{"formula": "MgCdSTe", "sg": "I-4m2", "xc": "HSE06", "calculated band gap [eV]": 0.00}
{"formula": "LaI2Cl", "sg": "Cmcm", "xc": "HSE06", "calculated band gap [eV]": 3.57}
{"formula": "Cu5Ge", "sg": "Cmmm", "case": "(100) surface, 3.6 Å film", "xc": "r²SCAN", "calculated band gap [eV]": 0.00}
{"formula": "BiSn4P2", "sg": "C2/m", "xc": "PBEsol", "calculated band gap [eV]": 0.00}
{"formula": "WMoSe4", "sg": "P-6m2", "xc": "optB88-vdW", "calculated band gap [eV]": 0.88, "lab value": "Mo0.5W0.5Se2 (monolayer, P63/mmc): optical gap = 1.65 eV (monolayer, 12 K, photoluminescence)"}
{"formula": "CoFeB", "sg": "Pnma", "xc": "HSE06", "calculated band gap [eV]": 0.00}
{"formula": "ZnCuYLa", "sg": "P4mm", "xc": "r²SCAN", "calculated band gap [eV]": 0.00}
{"formula": "CoCaSr2S6", "sg": "P2_1/c", "case": "spins alternating (001) planes", "xc": "HSEsol", "calculated band gap [eV]": 0.20}
{"formula": "PtRu", "sg": "Pm-3m", "case": "on the lattice of RuAl", "xc": "HSE06", "calculated band gap [eV]": 0.00}
{"formula": "CrMgK2F6", "sg": "I4/mmm", "xc": "HSE06", "calculated band gap [eV]": 4.26}
{"formula": "Y2NiSn2", "sg": "C2/m", "xc": "HSE06", "calculated band gap [eV]": 0.00}
{"formula": "normal spinel Mg2SnO4", "sg": "Fd-3m", "xc": "SCAN0", "calculated band gap [eV]": 4.82}
{"formula": "C13H13ClCuN2O2", "sg": "P-1", "xc": "HSE06", "calculated band gap [eV]": 2.35}
{"formula": "Al4PbO7", "sg": "Pmn2_1", "xc": "DD-r2SCANH with spin-orbit coupling", "calculated band gap [eV]": 6.41}
{"formula": "ZnCuNaF6", "sg": "P-31c", "xc": "HSE06", "calculated band gap [eV]": 3.82}
{"formula": "CdUNAs", "sg": "R-3m", "xc": "LDA", "calculated band gap [eV]": 0.00}
{"formula": "B5Al2P4As3", "sg": "R3m", "xc": "r²SCAN", "calculated band gap [eV]": 0.00}
{"formula": "Mg2SnCdSe4", "sg": "C2/m", "xc": "evGW0@r2SCAN", "calculated band gap [eV]": 0.97}
{"formula": "ZnSb2 (001)", "sg": "P2_1/c", "case": "8.6 Å film", "xc": "PBEsol", "calculated band gap [eV]": 0.57}
{"formula": "Cu2Ni3Sn2", "sg": "R-3m", "xc": "HISS+SOC", "calculated band gap [eV]": 0.00}
{"formula": "SnBrI", "sg": "Pnma", "case": "+0.5% biaxial strain in the (001) plane", "xc": "r2SCAN+rVV10", "calculated band gap [eV]": 2.61}
{"formula": "AlCuNiTi", "sg": "P6_3mc", "xc": "LDA", "calculated band gap [eV]": 0.00}
{"formula": "SrNa2Br2Cl2", "sg": "C2/m", "xc": "HSE06", "calculated band gap [eV]": 5.37}
{"formula": "LaTlO3", "sg": "Pnma", "xc": "r²SCAN", "calculated band gap [eV]": 1.30}
{"formula": "CuAu-I-type PdMn", "xc": "PBEsol", "calculated band gap [eV]": 0.00}
{"formula": "Ag8TeSe2", "sg": "Cm", "xc": "HSE06", "calculated band gap [eV]": 0.00}
{"formula": "Cd3Zn2Te5", "sg": "Cm", "case": "+1.6% biaxial strain in the (100) plane, other dimensions held", "xc": "HSE06", "remark": "doubtful: the k-mesh, or the interpolation on it, may be too coarse", "calculated band gap [eV]": 1.56, "lab value": "Zn0.40Cd0.60Te (alloy, F-43m): band gap = 1.84 eV (film, 4.5 K, exciton photoluminescence plus binding energy)"}
{"formula": "AlBi3Te6", "sg": "Cmc2_1", "xc": "HSE06", "calculated band gap [eV]": 0.79}
{"formula": "Sn2MnO6", "sg": "P4_2/mnm", "xc": "HSE06", "calculated band gap [eV]": 2.55}
{"formula": "AuRb2H", "sg": "R-3m", "xc": "WC", "calculated band gap [eV]": 1.90}
{"formula": "Ba2VSe3F2", "sg": "Pnma", "xc": "HSE06", "calculated band gap [eV]": 2.00}
{"formula": "RuCrO4", "sg": "I4_1md", "xc": "HSE06", "calculated band gap [eV]": 0.70}